Computed values

Task: estimate the r²SCAN result for Ru2PdAl3 in Cmmm, no. 65.
Answer: volume 13 Å³/atom

Task: estimate the PET-OMat-S (machine-learned potential) result for Ca3Mn2O5 in Immm, no. 71.
Answer: volume 13 Å³/atom

Q: What does r²SCAN give for Y3Co2Si3 in Cmcm, no. 63?
A: The volume is 18 Å³/atom.

Q: What does r2SCAN+rVV10 give for Ba2SnI6 in R-3m, no. 166?
A: The volume is 48 Å³/atom.

Q: What does r²SCAN give for Sr22Nb10O47 in P1, no. 1?
A: The volume is 15 Å³/atom.

Experiment gives MgGa (I41/a) a volume of 19.16 Å³/atom (diffraction).
Q: What does r²SCAN give for MgGa in Pm-3m, no. 221?
A: The volume is 19 Å³/atom.

Q: What does HSE06 give for FeCo2NiN in P4/mmm, no. 123?
A: The volume is 11 Å³/atom.

Q: What does r2SCAN+rVV10 give for Cs2VPoSe2 in C2/m?
A: The volume is 39 Å³/atom.

Q: What does r²SCAN give for Sc3Au4Zn2 in Amm2, no. 38?
A: The volume is 18 Å³/atom.

Task: estimate the r2SCAN+rVV10 result for Rb3CePu2S6 in C2/m, no. 12.
Answer: volume 29 Å³/atom

Task: estimate the r2SCAN+U result for Ac2MgMnO6 in Fm-3m, no. 225.
Answer: volume 12 Å³/atom

Task: estimate the r²SCAN result for ZrZnInAl in Pmmm, no. 47.
Answer: volume 18 Å³/atom

Task: estimate the MS-PBEl result for BaZrAs2 in P63/mmc, no. 194.
Answer: volume 27 Å³/atom

Task: estimate the r2SCAN+rVV10 result for W2MoTe4Se2 in P3m1, no. 156.
Answer: volume 25 Å³/atom

Q: What does r2SCAN-L give for B2NP in I-42d, no. 122 (+2% strain applied along the [100] axis)?
A: The volume is 9 Å³/atom.

Task: estimate the PET-OMat-S (machine-learned potential) result for HfSc2PdCu2Zn3 in Amm2, no. 38.
Answer: volume 17 Å³/atom